Crystal; Symmetry; Method; Bulk modulus [GPa]; observed
Na2(NH3)3BC3N3; Cmc21; r2SCAN+rVV10; 15.3; -
F15 In1 Zr3; R-3c; DFT-r2SCAN; 98.1; -
rhombohedral BS; -; r2SCAN+rVV10; 32.9; bulk modulus = 42.2 GPa (rhombohedral r-BS, powder, 300 K, synchrotron X-ray diffraction in diamond anvil cell)
C8H24Cl4N2Pb; Cmc21; r2SCAN+rVV10; 12.0; -
Mg1 P14 Sn1; Pnma; DFT-r2SCAN; 18.0; -
Hf2 Sc1 Zn1; I4/mmm; DFT-r2SCAN; 93.9; -
Er7 Ni2 Te2; Imm2; DFT-r2SCAN; 65.1; -